DFT results

HgCu2GeS2Te2 (C2) by PET-OMat-S (machine-learned potential) -> bulk modulus K 54 GPa
NiSi (Pmmn), [001], [010] shear strain component = +2.25% by r²SCAN -> lowest Γ-point phonon frequency excluding acoustic modes (imaginary reported as negative) 186.8 cm^-1
GaMnCu2Te4 (I-42m) by r2SCAN+rVV10 -> DOS(E_F) (with SOC) 0.36 per eV per atom
corundum-type Ti2O3 by r²SCAN -> calculated E_gap 0.0 eV; vs experiment: band gap 0.1 eV (corundum, earlier experiment)
TiBa3O5 (I4/mcm) by r2SCAN shifted to the HSE06 gap -> lowest photon energy with direct absorption coefficient α_dir ≥ 1 μm⁻¹ 4.88 eV, calculated offset of the absorption onset above the band gap 0.71 eV, lowest photon energy with direct absorption coefficient α_dir ≥ 10 μm⁻¹ 5.48 eV, α_direct at λ = 589 nm 0.00 per μm, ideal solar cell efficiency for a 0.5 μm thick absorber with direct absorption only 0.0 %
Rb3Ge2Cl7 (I4/mmm) by r2SCAN+rVV10 -> electron DOS mass m_de 0.96 m0, N_C (300 K) 2.4e+19 cm^-3, energy separation between the two lowest conduction bands 0.00 eV, effective mass (holes) 0.17 m0, m_dh* 0.50 m0, valence-band effective DOS at 300 K 9e+18 cm^-3
TaLiO3 (Pnma), Vac_Ta defect by r2SCAN with HSE06 band edges -> number of singly occupied orbitals in the +2 charge state 1, number of singly occupied orbitals in the +1 charge state 0.00, number of singly occupied orbitals in the 0 charge state 1, number of singly occupied orbitals in the -1 charge state 0.00, number of singly occupied orbitals in the -5 charge state 0.00
Cu2Rb5KBr4 (C2/m), constrained to the KRb5Au2Br4 lattice by r2SCAN+SOC (remark: doubtful) -> direction-averaged hole mass m_h (harmonic mean) 2.298 m0
Sn4Zn3PtSr2 (P-4m2) by r²SCAN -> V_zz(Sr) -1.30 ×10²¹ V/m², Sr quadrupolar asymmetry parameter η_Q 0.01, magnitude of e²qQ/h at the Sr site 9.62 MHz, highest nuclear quadrupole resonance frequency of strontium 1.60 MHz
Cu6Te3Se (R3) by r²SCAN -> calculated density 7.321 g cm⁻³, average nearest-neighbor distance ⟨d_NN⟩ 2.522 Å, cell length a 6.381 Å, unit-cell parameter c 16.27 Å, average distance from the Cu site to its 8 nearest neighbors 2.682 Å
Al4GaN5 (Immm), at a pressure of 9 GPa by r²SCAN -> distance from Ga to its farthest first-shell neighbor 2.061 Å, relative change in volume ΔV/V_0 -3.066 %
RhZrSb (F-43m), (110) biaxial strain, ε_∥ = +1.5%, ε_⊥ = 0 by PET-MAD-S 1.6 (machine-learned potential) -> strain energy per atom 9.033 meV/atom, average of the two in-plane principal stresses (tension taken as positive) 4.519 GPa